First-principles data

| Compound | Symmetry | System | Theory | Remark | Result | observed |
|---|---|---|---|---|---|---|
| ScSiSe3 | R-3, rhombohedral | evaluated at temperature T = 600 K | r2SCAN+rVV10 | - | median group velocity of heat-carrying phonons along the direction of lowest thermal conductivity 1.5 km/s; κ-weighted median phonon lifetime for transport along the least conductive direction 26 ps | - |
| YMgAlS4 | Imma, orthorhombic | evaluated at temperature T = 600 K | DFT (r2SCAN) | - | lattice contribution to the thermal conductivity along a within one grain of size 100 nm 2.1 W/(m·K); lattice thermal conductivity κ_L of an individual 100 nm crystallite along the b axis 2.5 W/(m·K); lattice contribution to the thermal conductivity along c within one grain of size 100 nm 2.0 W/(m·K) | - |
| InScGe2O7 | C2 | C2 order with 33% unlike pairs | MACE-MPA-0 (machine-learned potential) | - | ΔE_f -2.24 eV per atom | - |
| Zr4CoCuAs2 | Pm, monoclinic | - | DFT (r2SCAN) | - | Zr-4d N(E_F) per eV per Zr atom 0.82; Co-3d N(E_F) per eV per Co atom 0.65; Cu-3d N(E_F) per eV per Cu atom 0.16; As-4s N(E_F) per eV per As atom 0.009; As-4p N(E_F) per eV per As atom 0.080 | - |
| KZnGaCl4 | P21/m, monoclinic | - | r2SCAN + spin-orbit coupling | - | hole-band spin splitting 0.00 meV; spin-splitting parameter α of the valence band 0.00 eV Å; energy separation of the spin-split conduction bands 0.00 meV; linear spin-splitting coefficient of the conduction band 0.00 eV Å | - |
| TiTaB2 | Amm2, orthorhombic | - | DFT (r2SCAN) | - | ΔE_f -0.91 eV per atom | - |
| LiSrIn2Cl5 | Cmc21, orthorhombic | - | r2SCAN+rVV10 | - | average Bader volume per Li atom 3.7 Å^3; average Bader volume per Sr atom 18.7 Å^3; average Bader volume per In atom 29.2 Å^3; average Bader volume per Cl atom 33.0 Å^3 | - |
| Na2PbI4 | Cmmm, orthorhombic | - | mBJ | - | CBM effective mass 0.64 m₀ | - |
| Ca2MgNi3Ge4 | P-4m2, tetragonal | - | DFT (r2SCAN) | - | interband part of Im ε(ω) at a photon energy of 0.5 eV 74; interband part of Im ε(ω) at a photon energy of 0.75 eV 39; interband part of Im ε(ω) at a photon energy of 1 eV 25; interband part of Im ε(ω) at a photon energy of 1.25 eV 21; interband part of Im ε(ω) at a photon energy of 1.5 eV 17; interband part of Im ε(ω) at a photon energy of 2 eV 11 | - |
| La2ScPd2 | P4/mbm, tetragonal | - | DFT (r2SCAN) | - | ΔE_f -0.66 eV per atom | - |
| ScMnAu2 | P4/mmm | - | DFT (PBEsol) | not the ground state | lowest Γ-point phonon frequency excluding acoustic modes (imaginary reported as negative) 39.77 1/cm | - |
| ZrGeTe4 | Cmc21 | - | evGW0 | - | calculated bandgap 0.84 eV | band gap = 0.5 eV (photoresponse onset) |
| AlB2 | P6/mmm, hexagonal | - | r2SCAN, quasi-harmonic to first order | - | direction-averaged linear expansion coefficient α_L(300 K) computed with the r2SCAN functional 10.3 ppm/°C; r²SCAN mean coefficient of linear thermal expansion (CLTE) between 300 and 1000 K 13.0 ppm/°C; r2SCAN Grüneisen parameter γ at 300 K 1.78; isochoric temperature derivative of pressure at 300 K from r2SCAN 5.54 MPa/K | - |
| Cr2Al | P-3m1, trigonal | ↑↑↓ | DFT (r2SCAN) | - | total magnetic moment per atom 0.00 Bohr magnetons per atom | - |
| EuTiSbO6 | P312, trigonal | - | DFT (r2SCAN) | - | saturation magnetic polarisation J_s 0.60 T | - |
| V3Si | P4/mmm, tetragonal | - | AM05 | - | volume 12.8 A^3/atom | V3Si (Pm-3n): volume = 13.30 Å³/atom (diffraction) |
| Rb3Tl2I5 | C2/m | I vacancy, site 2c at 0 0 0.5 | r2SCAN+rVV10 with HSE06 band edges | - | number of unpaired electrons per defect of charge +1 0.00; number of unpaired electrons per defect of charge 0 1; number of unpaired electrons per defect of charge -1 0.00 | - |
| Cs6Na3Ir3O2Cl16 | P-1, triclinic | two widely spaced dopants | DFT (PBEsol) | - | calculated energy of the lowest unoccupied state relative to the highest occupied state 0.127 eV | - |
| ZnSiAsP | Cc, monoclinic | p-type carriers | r2SCAN + spin-orbit coupling | - | (PF/τ)_max (300 K, abs(S) ≥ 100 μV/K) 9.2 ×10¹⁰ W/(m K² s); (PF/τ)_max (600 K, abs(S) ≥ 100 μV/K) 42 ×10¹⁰ W/(m K² s) | - |
| GaPSeS3 | P1, triclinic | Se-on-S antisite defect (SeS), crystallographic site 1a located at 0.15, 0.09, 0.74 | r2SCAN with HSE06 band edges | further charges may be stable | number of unpaired electrons per defect of charge +1 1; number of unpaired electrons per defect of charge 0 0.00 | - |
| LiH2AsO4 | Pna21, orthorhombic | - | DFT (r2SCAN) | - | shear modulus 16.5 GPa; elastic modulus 42.9 GPa; negative ratio of transverse to axial strain 0.30; crystal density 2.72 g/cc; bulk modulus under hydrostatic loading 35.2 GPa; universal elastic anisotropy index 0.30 | - |
| Sc6As5P | C2/m | - | DFT (r2SCAN) | - | bulk modulus B 93 GPa | - |
| Pd5AuAl6 | P2/m | - | DFT (r2SCAN) | - | unit-cell edge length a 4.363 angstrom; unit-cell edge length b 6.082 angstrom; cell length c 6.884 angstrom | - |
| BaSr2Ge4 | Immm, orthorhombic | - | DFT (r2SCAN) | - | smallest germanium–germanium separation d_min 2.58 angstrom; NN Sr–Ge separation 3.26 angstrom; NN Ba–Ge separation 3.51 angstrom | - |